Calculated properties

1. Au8In2SnPbSb4 [Cmmm]: PET-OMat-S (machine-learned potential) E_f -0.09 eV atom⁻¹
2. NbP(103) [I41md]/CdCl2(0001) [R-3m] interface: r2SCAN+rVV10 with HSE06 band edges (remark: this method failed a lab check: a barrier's change between two metals on one substrate) n-type barrier height 0.80 eV, p-type barrier height 4.06 eV
3. BaSnO2 [P21/c], electrons: r2SCAN+SOC (PF/τ)_max (300 K) 5.6 ×10¹⁰ W/(m K² s), (PF/τ)_max (600 K) 16 ×10¹⁰ W/(m K² s), (PF/τ)_max (900 K) 28 ×10¹⁰ W/(m K² s)
4. Ag-Zn-Al compound Ag3ZnAl6 [P-3m1, #164]: r²SCAN ρλ along the worst axis 13.3 ×10⁻¹⁶ Ω m²
5. L11 AgPt: r²SCAN crystallographic density D_x 15.70 g/cm3, energy relative to the most stable decomposition products -26 meV/atom, E_coh 4.36 eV atom⁻¹, N(E_F) 0.39 per eV per atom
6. Au-Ag-Zn compound AuAg6Zn2, (110) surface slab, with a thickness of about 11 Å, orientation given in the ordered crystal's own axes: HSE WF 4.03 eV
7. Ge2TeSe [Pm, #6], interstitial Zn (Zn_i): r2SCAN+rVV10, against HSE06's band edges donor CTL below the CB minimum 0.08 eV, depth of the defect's deepest level from the nearer band edge 0.08 eV
8. AgBa2O2Cl2 [I4/mmm, #139]: r²SCAN ε_1 at 633 nm 3.5, Im(ε) at 633 nm 0.86
9. cotunnite-type MgH2: r2SCAN shifted to the HSE06 gap refractive index extrapolated to infinite wavelength 2.17, ε_inf 4.70, n(589 nm) 2.25, long-wavelength Δn 0.021, birefringence value (Δn) at λ = 589 nm 0.026, Abbe number 19 [measured: MgH2 (alpha, rutile type, P42/mnm): refractive index 1.95 (at 589.3 nm, in the basal plane, optical measurement)]
10. KSnSb [P63mc]: r2SCAN and r2SCAN+rVV10 ε_inf 9.82, ionic dielectric constant ε_ion 2.04, refr. index 3.13, birefringence 0.801, electronic zero-frequency reflectivity R(0) 0.266, electronic polarisability 19.2 Å³ per formula unit
11. fluorite-type CaF2, diffusion of interstitial La, +3 charge state: r²SCAN ΔE_m for 3D migration 3.13 eV
12. Ca2AuZn2 [C2/m]: r²SCAN ρλ along the worst axis 33.1 ×10⁻¹⁶ Ω m²
13. C13H13F3N2O4S [P-1, #2]: r²SCAN r2SCAN band gap without spin-orbit coupling 2.97 eV
14. La-Cu-Zn-Sn compound La2Cu3ZnSn4 [P-4m2, #115], -0.75% biaxial strain parallel to (001): r²SCAN perpendicular strain ε_⊥ along the (001) normal 0.798 %
15. 4H-SiC, C on the Si site adjacent to substitutional Al on the Si site (C_Si–Al_Si): HSE E(−/0) - E_VBM 0.39 eV, E_CBM - E(−/0) 2.75 eV
16. chalcopyrite ZnSiP2 [I-42d]: r2SCAN+SOC ratio of electrical conductivity to relaxation time at 900 K without doping 0.00061 ×10¹⁸ per Ω m s
17. ZnSe2(110) [Pa-3] with a CuAl(11-2) [C2/m] overlayer: r2SCAN+rVV10 (remark: this method failed a lab check: work of separation) interfacial work of separation 1.73 J/m²
18. cesium lutetium cadmium telluride CsLuCdTe3 [Cmcm, #63]: G0W0 with the Wannier-Mott model (from r2SCAN) (remark: with the binding by the Wannier-Mott model) theoretical optical gap E_opt from G_0W_0 plus the Bethe-Salpeter equation 2.72 eV, lowest direct exciton energy (G0W0+BSE) 2.77 eV
19. MnRbP3O9 [Pnma, #62]: r2SCAN+U E_hull 0.0 meV/atom, crystallographic density D_x 2.94 g/cm3
20. barium phosphide Ba5P4 [Cmce, #64], -1.5% biaxial strain parallel to (001): r²SCAN lowest ω_opt(Γ) (< 0 if imaginary) 30.40 1/cm, mean electronic dielectric constant ε_∞ 8.326, isotropically averaged refractive index n(λ → ∞) 2.885
21. V0.375In0.625N [P63mc, #186], disordered solid solution: r²SCAN (remark: The cell didn't keep the structure that is given, since its atoms moved up to 0.9 Å from their sites, so its values are those of a distorted form) E_f -0.33 eV atom⁻¹
22. Na2ZrO6H6 [P-3, #147]: HSE theoretical band gap energy E_g of the free-standing monolayer 5.82 eV
23. strontium aluminum molybdenum oxide Sr2AlMoO6 [I4/mmm, #139]: r2SCAN+U bandgap pressure coefficient α_P -8.2 meV/GPa, theoretical band gap volume deformation potential 1.51 eV, theoretical hydrostatic deformation potential of the lowest direct gap (dE/d ln V) 1.51 eV, d ln μ/d ln V of the magnetic moment μ 0.41, bulk modulus B 185 GPa
24. MgZr6In [P4/mmm]: r²SCAN ε_1 at 633 nm -5.5, Im(ε) at 633 nm 20
25. TiPO4F [C2/c, #15], 600 K: r²SCAN lattice thermal conductivity κ_L 3.7 W m-1 K-1, monoisotopic lattice thermal conductivity 3.7 W m-1 K-1, phonon thermal conductivity for a grain size of 100 nm 3.3 W m-1 K-1, lattice contribution to the thermal diffusivity 1.2 mm²/s, constant-volume heat capacity 3.02 MJ/(m³ K), C_v-weighted anharmonic phonon linewidth as % of frequency 4.1
26. lanthanum bismuth telluride La3BiTe3 [R-3, #148]: r2SCAN+rVV10 shifted to the HSE06 gap refractive index at 589 nm (E ⊥ c) 3.28, n (E ∥ c, λ = 589 nm) 3.27
27. marcasite-type OsSb2: r²SCAN net magnetization 0.00 μB per atom
28. Ti-Fe-Zn compound Ti6Fe7Zn5 [P-3m1, #164], without spin polarization: r²SCAN E_f 0.01 eV atom⁻¹
29. Be4KSbO7 [P63mc, #186]: r²SCAN theoretical E_g^dir 4.37 eV, theoretical band gap with SOC 4.38 eV
30. ZnMgSeS [R3m, #160]: r²SCAN max. longitudinal piezo coefficient e 0.22 C m⁻², piezoelectric coefficient d_33 maximized over crystal orientation 3.1 pC/N, maximum piezoelectric strain constant in shear 5.2 pC/N, magnitude of d_h 0.1 pC/N, longitudinal piezoelectric g constant maximised over direction 46.0 mV m/N, maximum piezoelectric coupling k² for the thickness mode 0.7 %
31. barium lanthanum phosphide BaLa5P6 [C2/m, #12]: r2SCAN+rVV10 G 33.6 GPa, Young's modulus (Y) 86.8 GPa, Poisson's ratio ν 0.29, crystallographic density D_x 4.91 g/cm3, bulk modulus B 69.4 GPa, elastic anisotropy index Aᵁ 0.79
32. fluorite-type Ga2Au: PBE+D3 E_f -0.21 eV atom⁻¹